Simulation summary

compound  space group  case  theory  mean atomic volume [Å³ per atom]  measured
MoSc₂Si₂  C2/m  -  DFT-r2SCAN  18  -
AuCs₃Ge₄  Pmmn  -1% axial strain in the [010] direction  DFT-PBEsol  35  unstrained AuCs3Ge4 (Pmmn): volume = 35.69 Å³/atom (diffraction)
Ga₃MoZr  C2  -  DFT-r2SCAN  16  -
AlIr₆Mg₅  Immm  -  r2SCAN+SOC  14  -
Ba₂NiPtZn₆  Fm3̄m  -  DFT-r2SCAN  22  -
FeRh3Al2  P4/mmm  -3% uniaxial strain along [100]  DFT-HSE06  13  -
CsFe₄LaP₄  P4/mmm  -  DFT-r2SCAN  19  -
AgCo₄CuNi₆  I4/mmm  -  EAM (force field)  12  -
Al₂Ni  I4/mcm  -  DFT-PBEsol  14  -
AgAuPd₂Sn₄  P3̄m1  -  DFT-r2SCAN  21  -
MnNiTaTi  F4̄3m  biaxial ε∥ = -1%, (001) plane  DFT-r2SCAN  14  -
LaGe  Cmcm  -  PET-MAD-S 1.6 (machine-learned potential)  27  -
Au₃Mn₂Zn  Cmmm  -  DFT-r2SCAN  16  -
Te₅Y₂Zr  C2/m  -  r2SCAN+rVV10  34  -
cadmium diarsenide (CdAs₂)  I4₁22  -  SCAN  25  -
ordered LiCNTe₀.₅Se₀.₅  P3m1  -  MACE-MPA-0 (machine-learned potential)  26  -